Computed values

Calculations on InB$_5$AsSb$_5$ (P3m1) with PBEsol yield an atomic volume of 19.4 A^3/atom. With HSEsol, we obtain for CsTiO(OH)$_3$ (R$\bar{3}$m) an atomic volume of 14.7 A^3/atom. With r2SCAN, we obtain for Ba$_3$In$_2$As$_4$ (C2/m) an atomic volume of 31.7 A^3/atom. Calculations on LiMoAsS (R3m) with r2SCAN+rVV10 yield an atomic volume of 16.0 A^3/atom. With LDA, we obtain for BiO$_2$ (I4$_1$/amd) an atomic volume of 17.3 A^3/atom. When BiO2 (P21/m) is measured, the volume is 23.80 Å³/atom (298 K, diffraction). Calculations on Ag$_5$Sn$_2$Te$_7$ (C2) with r2SCAN+rVV10 yield an atomic volume of 32.4 A^3/atom. Calculations on SrAu$_3$Sb (Cmcm) with r2SCAN+rVV10 yield an atomic volume of 23.9 A^3/atom. Calculations on TiNb (P2$_1$/m) with r2SCAN yield an atomic volume of 17.6 A^3/atom. With PET-OMat-S (machine-learned potential), we obtain for tetragonal Zn4KAs3 (P4/mmm, #123) an atomic volume of 22.7 A^3/atom. With r2SCAN, we obtain for MgTi$_{36}$InSi$_{16}$N$_{18}$ (Amm2) an atomic volume of 12.4 A^3/atom. With PET-OMAD-S (machine-learned potential), we obtain for GaBiV$_2$O$_8$ (P$\bar{1}$) an atomic volume of 11.4 A^3/atom. Calculations on C$_3$H$_6$N$_8$O$_6$ (P$\bar{1}$) with rVV10 yield an atomic volume of 9.8 A^3/atom. In experiments on it, the volume is 10.13 Å³/atom (298 K, diffraction). Calculations on a random alloy of La0.875Y0.125VO3 (P21/c) with r2SCAN+U yield an atomic volume of 12.1 A^3/atom. With LDA, we obtain for LiH2N (P-421m) an atomic volume of 6.7 A^3/atom. When LiH2N (I-4) is measured, the volume is 8.15 Å³/atom (diffraction). Calculations on TiTaO$_3$ (P1) with r2SCAN+U yield an atomic volume of 11.5 A^3/atom. Calculations on wurtzite CdTe (P63mc) with PET-MAD-S 1.6 (machine-learned potential) yield an atomic volume of 35.2 A^3/atom. Experiment gives CdTe (F-43m) a volume of 34.01 Å³/atom (diffraction).